Formula	Symmetry	System	Theory	Remark	Result	lab value
monoclinic CaPtAs2O8	C2/m	ε_biax = -1% in the (001) plane	vdW-DF3-opt1	-	calculated smallest direct gap 1.666 eV	-
ZrO2	Pca21	Sn on Zr's site	r2SCAN with HSE06 band edges	further charges may be stable	zero phonon line (hole capture at charge -2) 4.12 eV; relaxation energy (hole capture at charge -2) 1.06 eV; mean phonon energy (hole capture at charge -2) 61 meV; lower bound on the Huang Rhys factor (hole capture at charge -2) 17.4; classical barrier to nonradiative capture (hole capture at charge -2) 2.19 eV; emission peak if radiative (hole capture at charge -2) 3.06 eV	-
amorphous ZnSnO3	-	Ti on Sn's site, mean over sites, Fermi level at the valence band's top, against ω-Ti and grey Sn	DFT-r2SCAN	the same calculation in HSE06 failed its lab check; a learned potential made the glass	formation energy (charge +1) -4.36 eV; formation energy (charge 0) -4.50 eV	-
tetragonal NbRu2Au	P4/mmm	-	DFT-r2SCAN	-	plasma frequency 5.47 eV; rms Fermi velocity 5.77 ×10⁵ m/s; resistivity times mean free path 10.2 ×10⁻¹⁶ Ω m²; lowest plasma frequency 4.84 eV; highest plasma frequency 5.76 eV; resistivity times mean free path along best axis 9.11 ×10⁻¹⁶ Ω m²	-
orthorhombic Fe2MnGa	Immm	-	DFT-r2SCAN	-	field gradient Vzz (Fe) -2.91 ×10²¹ V/m²; field gradient's asymmetry (Fe) 0.97; field gradient Vzz (Mn) -5.64 ×10²¹ V/m²; field gradient's asymmetry (Mn) 0.44; quadrupole coupling size (Mn) 45.0 MHz; highest NQR line (Mn) 13.0 MHz	-
triclinic iron vanadate	-	-	r2SCAN+U	-	largest spin moment within a sphere 3.99 μB	ordered moment 4.51 μB (for Fe, the largest of three sites, along the ellipse's major axis, at 2 K, by neutron diffraction)
triclinic InSnSe3	P-1	hole-type charge carriers	r2SCAN + spin-orbit coupling	The undoped crystal's own electrons and holes change the coefficient by 10 μV/K or more up to 10²¹ per cm³ at 300 K, up to 10²¹ at 600 K and up to 10²¹ at 900 K, and the second set's often at heavier doping and lower temperature too. Those values, of which some even have their sign reversed, hang on the overlap, and on giving electrons and holes the same relaxation time. r2SCAN can close a real gap. HSE06 gives these bands no gap	Seebeck coefficient at 900 K (doping 1e+18 per cm³) 1 μV/K; Seebeck coefficient at 900 K (doping 1e+19 per cm³) 1 μV/K; Seebeck coefficient at 900 K (doping 1e+20 per cm³) 1 μV/K; Seebeck coefficient at 900 K (doping 1e+21 per cm³) -1 μV/K	-
trigonal Tl2SrTe2	P-3m1	-	rev-vdW-DF2	-	volume 38 Å³/atom	-
Ga2AlSb2As	Imm2	-	Hartree-Fock+SOC	-	calculated smallest direct gap 6.654 eV	-
rhombohedral Ga3BP4	R3m	-	DFT-PBEsol	-	lowest optical phonon at the zone centre (negative if imaginary) 68.28 cm⁻¹	-
L10 iron palladium	-	at 300 kelvin	DFT-r2SCAN	-	cubic forces at classical thermal displacements percent of harmonic 16; four phonon percent of heat carrying phonons scattering 7; tunnelling percent of conductivity 1	-
amorphous silicon aluminum scandium oxynitride (Si0.61Al0.29Sc0.1O1.225N0.387)	-	-	DFT-r2SCAN	a learned potential made the glass	formation energy -2.522 eV/atom	-